DFT results

| formula | symmetry | system | observed | method | remark | result |
|---|---|---|---|---|---|---|
| AuCa$_{4}$N$_{2}$Sn | Amm2 | - | - | r²SCAN | - | interband contribution to ε$_{2}$ at 3 eV 7.8; interband contribution to ε$_{2}$ at 5 eV 5.1 |
| PuRb$_{2}$Se$_{4}$Y | P2/m | - | - | r2SCAN+rVV10 | - | CBM effective mass 10.00 m0 |
| AlBCu$_{2}$S$_{4}$ | I$\bar{4}$ | electron self-trapping | - | r²SCAN | no self-trapped carrier was found | polaron stabilization energy 0.00 eV |
| Au$_{2}$BaLa | Pmn2$_{1}$ | - | - | r²SCAN | - | EFG tensor eigenvalue V$_{zz}$ for Ba -7.34 ×10²¹ V/m²; asymmetry parameter of the electric field gradient at Ba 0.82; Ba quadrupolar coupling constant C$_{Q}$ (absolute value) 41.9 MHz; max. NQR freq. (Ba) 23.2 MHz; EFG tensor eigenvalue V$_{zz}$ for La 9.36 ×10²¹ V/m² |
| Br$_{4}$Cs$_{2}$I$_{2}$Th | C2/m | - | - | PBEsol | - | ΔE$_{f}$ -1.86 eV per atom |
| Sr3Ca3Au4 | Amm2 | - | - | r²SCAN | - | real part of the dielectric constant at a wavelength of 633 nm -10; imaginary part of the relative permittivity at 633 nm 9.8 |
| Cd$_{2}$OTe | I$\bar{4}$2d | - | - | r²SCAN | - | ΔE$_{f}$ -0.79 eV per atom |
| Fe$_{13}$Zn$_{3}$ | Amm2 | - | - | r²SCAN | - | ΔE$_{f}$ 0.02 eV per atom |
| W$_{5}$Si$_{3}$/H-terminated diamond (001) interface | - | - | - | r²SCAN | - | specific interfacial energy 2.26 J m⁻² |
| Mn$_{3}$RhTe$_{8}$ | R$\bar{3}$m | atomically thin sheet, 1-layer slab | - | r2SCAN+rVV10 | - | energy of cleavage 0.38 J m⁻² |
| TlBi3O4I2 | Amm2 | - | - | r²SCAN | - | EFG tensor eigenvalue V$_{zz}$ for Tl -5.95 ×10²¹ V/m²; asymmetry parameter of the electric field gradient at Tl 0.69; EFG tensor eigenvalue V$_{zz}$ for O -6.16 ×10²¹ V/m²; asymmetry parameter of the electric field gradient at O 0.25; O quadrupolar coupling constant C$_{Q}$ (absolute value) 3.81 MHz; max. NQR freq. (O) 1.13 MHz |
| Bi2MoO6 | Aea2 | - | Bi2MoO6 (Pca21): band gap = 2.8 eV | HSE06 | - | calculated band gap E$_{g}$ 3.11 eV |
| HfZn$_{3}$Zr | Cmcm | - | - | r²SCAN | - | C$_{44}$ 80.8 GPa; C$_{55}$ 96.0 GPa; C$_{66}$ 71.5 GPa |
| α-Fe2O3 | R-3c | - | electronic permittivity = 7 (single crystal, in the basal plane, infrared reflectivity), refractive index = 3.05 (α, at 500 nm, interference layer reflectometry), size of the birefringence = 0.28 (haematite, at 589 nm) | PBEsol+U | - | electronic part of the relative permittivity (ε$_{el}$) 8.91; ionic contribution to the dielectric constant 17.6; index of refraction 2.99; optical anisotropy Δn 0.215; reflectance in the transparent region below the gap 0.248; high-frequency polarizability α$_{∞}$ 8.71 Å³ per formula unit |
| C$_{8}$H$_{8}$Br$_{2}$N$_{2}$OSTe | P$\bar{1}$ | - | - | r2SCAN+rVV10 | - | CBM effective mass 3.00 m0 |
| CoS$_{2}$ | Pa$\bar{3}$ | - | density = 4.8 g/cm³ (cattierite, calculated from X-ray cell), bulk modulus = 94 GPa (X-ray diffraction in a diamond anvil cell) | r²SCAN | - | elastic shear modulus 65.8 GPa; Young's modulus E 166 GPa; lateral contraction ratio ν 0.26; density 4.84 g/cm³; bulk modulus 116 GPa; elastic anisotropy index Aᵁ 0.21 |